Calculated properties

When Ti2W2C3 (titanium tungsten carbide) (space group C2/m, No. 12) is calculated with HSE06, the calculated electronic band gap is 0.00 eV.

When YbCmV2O8 (space group I-4m2, No. 119) is calculated with r2SCAN shifted to the HSE06 gap, the ordinary refractive index at 589 nm is 1.93 and the nc(589 nm) is 2.06.

We ran r2SCAN+rVV10 on Rb3ICl2 (space group P-3m1, No. 164) and found that its electron occupation of the 4p subshell per rubidium atom is 6.0, its barycentre of the filled part of the Rb 4p band referenced to the valence band edge Ev is -9.51 eV, its electron occupation of the 5p subshell per iodine atom is 5.7, its barycentre of the filled part of the I 5p band referenced to the valence band edge Ev is -0.54 eV, its electron occupation of the 3p subshell per chlorine atom is 5.8 and its barycentre of the filled part of the Cl 3p band referenced to the valence band edge Ev is -1.63 eV.

We ran r2SCAN + spin-orbit coupling on Sr2CrO5 (space group C2/m) (remark: The undoped crystal's own electrons and holes change the coefficient by 10 μV/K or more up to 10¹⁹ per cm³ at 900 K, and the second set's often at heavier doping and lower temperature too. Those values hang on the gap, and on giving electrons and holes the same relaxation time. r2SCAN usually makes a gap too narrow. HSE06 gives these bands a gap of 2.13 eV) and found that its ratio of electrical conductivity to relaxation time along the highest-conductivity axis at 600 K without doping is 0.0012 ×10¹⁸ per Ω m s, its ratio of electrical conductivity to relaxation time along the highest-conductivity axis at 900 K without doping is 0.063 ×10¹⁸ per Ω m s, its intrinsic conductivity per relaxation time σ/τ at 600 K along the second most conductive axis is 0.00014 ×10¹⁸ per Ω m s, its intrinsic conductivity per relaxation time σ/τ at 900 K along the second most conductive axis is 0.0052 ×10¹⁸ per Ω m s, its smallest eigenvalue of the σ/τ tensor at zero doping and 600 K is 4e-05 ×10¹⁸ per Ω m s and its smallest eigenvalue of the σ/τ tensor at zero doping and 900 K is 0.0014 ×10¹⁸ per Ω m s.

We ran r2SCAN + spin-orbit coupling on electrons in PdSnS3 (space group C2/m) and found that its thermopower at 300 K for a doping level of 1e+18 cm⁻³ is -470 uV/K, its thermopower at 300 K for a doping level of 1e+19 cm⁻³ is -275 uV/K, its thermopower at 300 K for a doping level of 1e+20 cm⁻³ is -110 uV/K and its thermopower at 300 K for a doping level of 1e+21 cm⁻³ is -44 uV/K.

When RbAg2BiBr6 (space group R3) is calculated with r2SCAN shifted to the HSE06 gap + spin-orbit coupling, the ordinary refractive index at 589 nm is 2.30 and the nc(589 nm) is 2.27.

We ran HSE06 on Dy2GeTaN5 (space group Cmc2_1, No. 36) (remark: 4f levels left out) and found that its calculated minimum direct band gap is 1.40 eV, its bandgap calculated with spin–orbit coupling (SOC) is 1.08 eV and its calculated minimum direct band gap with spin-orbit coupling is 1.38 eV.

We ran r²SCAN on Ti3VIn2C2 (titanium vanadium indium carbide) (space group P3m1, No. 156) and found that its average QTAIM atomic volume of Ti is 10.1 Å^3, its average QTAIM atomic volume of V is 10.4 Å^3, its average QTAIM atomic volume of In is 24.9 Å^3 and its average QTAIM atomic volume of C is 13.1 Å^3.

We ran r2SCAN+rVV10 shifted to the HSE06 gap on FrNi2Se3 (francium nickel selenide) (space group R-3m, No. 166) and found that its RI (long-wavelength limit) is 3.33, its electronic part of the relative permittivity (εel) is 11.1, its index of refraction at 589 nm is 3.57, its optical anisotropy Δn in the long-wavelength limit is 1.080, its optical anisotropy Δn (589 nm) is 1.164 and its absorption threshold for vertical transitions at α = 1 μm⁻¹ is 1.06 eV.

When intermetallic Mg2ZrPd (space group F-43m, No. 216) is calculated with r²SCAN, the formation energy per atom is -0.34 eV/atom.

We ran r²SCAN on CrSnSe2 (chromium tin selenide) (space group P1, No. 1) and found that its mean atomic volume is 25.1 Å³/atom.

We ran r2SCAN+rVV10 on Ba7Bi2SbO2 (space group I4/mmm, No. 139) and found that its interband part of Im ε(ω) at a photon energy of 3 eV is 8.6 and its interband part of Im ε(ω) at a photon energy of 5 eV is 6.7.

When La10Ge3P3 (space group P-62m) is calculated with r²SCAN, the interstitial electron count per f.u. is 0.50.

We ran r²SCAN on NiZnSn (space group F-43m) and found that its shear modulus is 40.3 GPa, its modulus of elasticity is 108 GPa, its ν is 0.34, its ρ_calc is 7.93 g cm⁻³, its hydrostatic bulk modulus is 109 GPa and its AU is 0.03.

We ran r2SCAN+rVV10 on a film of ThNi2(10-11) [P6/mmm] on LiTaO3(11-20) [R3c] (remark: this method failed a lab check: work of separation) and found that its interface separation energy is 1.77 J m-2.

We ran PBEsol on a (010)-oriented intermetallic Au6Ag2In surface (space group C2/m, No. 12) (6.3 Å film) and found that its surface energy γ is 1.07 J m-2.

When hole carriers in wurtzite CdO is calculated with HSE06 + spin-orbit coupling, the thermopower at 300 K for a doping level of 1e+18 cm⁻³ is 605 uV/K, the thermopower at 300 K for a doping level of 1e+19 cm⁻³ is 408 uV/K, the thermopower at 300 K for a doping level of 1e+20 cm⁻³ is 223 uV/K and the thermopower at 300 K for a doping level of 1e+21 cm⁻³ is 78 uV/K.

We ran HSE06 on KYS2 (space group R-3m) (+2% biaxial strain in the (11-20) plane, other dimensions held) and found that its calculated electronic band gap is 3.35 eV. Measurements on KYS2 (R-3m) find a band gap of 4.01 eV (doped, band edge in photoluminescence excitation).

When the (13-1) surface of AcSc11Al12N24 (space group Pm) is calculated with r²SCAN, the surface energy γ is 1.56 J m-2.

When Bi2HfS5 (bismuth hafnium sulfide) (space group Cmcm, No. 63) is calculated with r2SCAN+rVV10, the electron occupation of the 6s subshell per bismuth atom is 1.9, the barycentre of the filled part of the Bi 6s band referenced to the valence band edge Ev is -10.10 eV, the electron occupation of the 6p subshell per bismuth atom is 2.1, the electron occupation of the 5d subshell per hafnium atom is 2.6, the electron occupation of the 3p subshell per sulfur atom is 4.7 and the barycentre of the filled part of the S 3p band referenced to the valence band edge Ev is -2.53 eV.

We ran r2SCAN+rVV10 with HSE06 band edges on PbF2(111) [Fm-3m] on WSe2(0001) [P6_3/mmc] and found that its valence band discontinuity ΔEv (positive if higher in the film) is -1.97 eV.

When Mg3TeSe2 (space group Cc) is calculated with r2SCAN+rVV10, the calculated electronic band gap is 2.95 eV.

We ran r2SCAN+rVV10 on a film of NiSi2(110) [Fm-3m] on InGa3N4(010) [Cm] [wurtzite (11-20)] and found that its shortest nearest-neighbor distance across the interface is 1.81 Å and its potential step due to the interface dipole is 0.82 eV.

When Mg vacancy in AgMg2AlTe4 (space group I-42m) is calculated with r2SCAN+rVV10 with HSE06 band edges (remark: further charges may be stable), the (1+/2+) CTL above the VBM is 0.06 eV, the (1+/2+) CTL below the CBM is 2.62 eV, the (2-/1-) CTL above the VBM is 1.16 eV and the (2-/1-) CTL below the CBM is 1.52 eV.

We ran SCAN on AgHgF3 (space group Pm-3m) and found that its formation energy per atom is -1.11 eV/atom.

When Rb2PoTe3O12 (space group R-3m, No. 166) is calculated with r2SCAN shifted to the HSE06 gap, the RI (long-wavelength limit) is 1.95, the electronic part of the relative permittivity (εel) is 3.82, the index of refraction at 589 nm is 2.03, the optical anisotropy Δn in the long-wavelength limit is 0.037, the optical anisotropy Δn (589 nm) is 0.053 and the Abbe number (νd) is 14.

When hole carriers in LaIrSi-type BaPtAs is calculated with r2SCAN + spin-orbit coupling (remark: The undoped crystal's own electrons and holes change the coefficient by 10 μV/K or more up to 10²¹ per cm³ at 300 K, up to 10²¹ at 600 K and up to 10²¹ at 900 K, and the second set's often at heavier doping and lower temperature too. Those values, of which some even have their sign reversed, hang on the overlap, and on giving electrons and holes the same relaxation time. r2SCAN can close a real gap. HSE06 gives these bands no gap), the largest ratio of power factor to scattering time at 300 K is 3.3 ×10¹⁰ W/(m K² s), the largest ratio of power factor to scattering time at 600 K is 2.6 ×10¹⁰ W/(m K² s) and the largest ratio of power factor to scattering time at 900 K is 0.38 ×10¹⁰ W/(m K² s).

We ran r2SCAN+rVV10 on Cs3RbCd2Br8 (cesium rubidium cadmium bromide) (space group P-3m1, No. 164) and found that its distance to the convex hull is 86 meV per atom, its cohesive energy Ec is 2.83 eV/atom and its ρ_calc is 3.85 g cm⁻³.

We ran HSE06 on F substituting for O in rutile VO2 (space group P42/mnm) (1 in 16) and found that its DOS near EF (about ±0.4 eV) is 0.005 states/eV per atom, its total magnetization of the cell is 9 μB and its highest spin moment of any atom is 1.204 μB.

We ran r2SCAN + spin-orbit coupling on Ag2CdSiTe2Se2 (space group Fmm2, No. 42) (remark: The undoped crystal's own electrons and holes change the coefficient by 10 μV/K or more up to 10¹⁸ per cm³ at 600 K and up to 10¹⁹ at 900 K, and the second set's often at heavier doping and lower temperature too. Those values, of which some even have their sign reversed, hang on the gap, and on giving electrons and holes the same relaxation time. r2SCAN usually makes a gap too narrow. HSE06 gives these bands a gap of 0.91 eV) and found that its c-axis electrical conductivity per relaxation time σ/τ of the undoped material at 300 K is 0.00019 ×10¹⁸ per Ω m s, its c-axis electrical conductivity per relaxation time σ/τ of the undoped material at 600 K is 0.043 ×10¹⁸ per Ω m s and its c-axis electrical conductivity per relaxation time σ/τ of the undoped material at 900 K is 0.32 ×10¹⁸ per Ω m s.

We ran r2SCAN with HSE06 band edges on a Mg-for-Li substitution (MgLi) in Li2CaGeO4 (space group I-42m, No. 121) and found that its (1-/1+) CTL above the VBM is 5.35 eV and its (1-/1+) CTL below the CBM is 0.83 eV.

We ran r²SCAN on CaAgSF (space group P4/nmm, No. 129) and found that its conduction-band density-of-states effective mass is 0.40 mₑ, its effective density of states in the conduction band at 300 K is 6.4e+18 cm^-3, its E_CB2 − E_CB1 is 2.26 eV, its hole effective mass is 1.3 mₑ, its density of states effective mass of holes is 5.0 mₑ and its effective valence band density of states (300 K) is 2.8e+20 cm^-3.